First-principles data

Within r2SCAN, BiPd8Zn2 [C2/m, no. 12] is found to have a ΔEf of -0.3 eV per atom.
Within r2SCAN, C3GaTi6 [P21/m, no. 11] is found to have a ΔEf of -0.7 eV per atom.
Within r2SCAN, Al2GaY [Cmcm, no. 63] is found to have a ΔEf of -0.4 eV per atom.
Within PBEsol, monoclinic chromium(III) chloride is found to have a ΔEf of -1.2 eV per atom. Experiment gives it a formation enthalpy of -136.2 kcal/mol, or -1.477 eV/atom (violet form).
Within r2SCAN+rVV10, Hf4Pt5S20Sn [P2/m, no. 10] is found to have a ΔEf of -1.0 eV per atom.
Within r2SCAN+SOC, LiPtTi4 [P4/mmm, no. 123] is found to have a ΔEf of -0.3 eV per atom.
Rb3SbO4 [Imm2] was studied in r2SCAN, where its ΔEf equals -1.7 eV per atom.
Within r2SCAN, AsCs4H5O16Se3 [P21, no. 4] is found to have a ΔEf of -1.3 eV per atom.
Within r2SCAN+rVV10, Sn3GeSe4 [P21] (no spin) is found to have a ΔEf of -0.4 eV per atom.
Within LDA, Ga4B3Sb7 [R3m] (remark: doubtful: it includes the strain energy of another functional's geometry) is found to have a ΔEf of 0.2 eV per atom.
Within r2SCAN+rVV10, H6MnRb2 [Fm-3m, no. 225] is found to have a ΔEf of -0.2 eV per atom.
cubic zirconium dioxide was studied in N12, where its ΔEf equals -3.4 eV per atom. In experiments on ZrO2 (phase not stated), the formation enthalpy is -1101 kJ/mol (298 K).
NdB6 [Pm-3m] was studied in r2SCAN+D4, where its ΔEf equals -0.6 eV per atom. In the lab, it shows a formation enthalpy of -0.484 eV per atom (at 298 K).
AmCl6Fr2Na [Fm-3m, no. 225] was studied in r2SCAN+rVV10, where its ΔEf equals -2.4 eV per atom.
IrSi2Ti [Pmc21, no. 26] was studied in r2SCAN, where its ΔEf equals -0.6 eV per atom.
KNaAl2Sb8 [Pm] was studied in r2SCAN+rVV10, where its ΔEf equals -0.2 eV per atom.
AuC2V3 [P63/mmc, no. 194] was studied in r2SCAN, where its ΔEf equals -0.5 eV per atom.
Within PBEsol+D3(BJ), BaCaO6RaSe [F-43m, no. 216] is found to have a ΔEf of -2.4 eV per atom.
Within HSE06, PdS2Se2W [P-3m1, no. 164] (remark: doubtful: it includes the strain energy of another functional's geometry) is found to have a ΔEf of -0.2 eV per atom.
AlGeK [P-6m2, no. 187] was studied in MACE-MPA-0 (machine-learned potential), where its ΔEf equals -0.1 eV per atom.
Cr3Cu [Cmmm, no. 65] was studied in SevenNet-0 (machine-learned potential), where its ΔEf equals 0.1 eV per atom.
Within r2SCAN, MgIr2Sn [Fm-3m] is found to have a ΔEf of -0.4 eV per atom.
Within r2SCAN+rVV10, CsKZn2Sb2 [P-3m1] is found to have a ΔEf of -0.5 eV per atom.
AlB4Ta [P6/mmm, no. 191] was studied in r2SCAN+rVV10, where its ΔEf equals -0.4 eV per atom.
Within PBEsol, AsIn2O8Ta [Cmmm, no. 65] is found to have a ΔEf of -1.8 eV per atom.
BaGaGe2Pt [I4mm, no. 107] was studied in OFR2 (remark: doubtful: it includes the strain energy of another functional's geometry), where its ΔEf equals -0.7 eV per atom.
N6SnW2Zr [P21/c, no. 14] was studied in r2SCAN+rVV10, where its ΔEf equals -0.7 eV per atom.
Within r2SCAN, Mo5W3 [Im-3m, no. 229] is found to have a ΔEf of 0.0 eV per atom.
Within r2SCAN+rVV10, MoSi6Zr [P4/mmm, no. 123] is found to have a ΔEf of 0.1 eV per atom.
olivine-type S4Tm2Zn was studied in HSEsol, where its ΔEf equals -1.9 eV per atom.
Ga3Ir4La2Ti [P-4m2, no. 115] was studied in r2SCAN, where its ΔEf equals -0.8 eV per atom.
CoNi5 [P-6m2, no. 187] was studied in revTPSS (remark: doubtful: it includes the strain energy of another functional's geometry), where its ΔEf equals 0.0 eV per atom.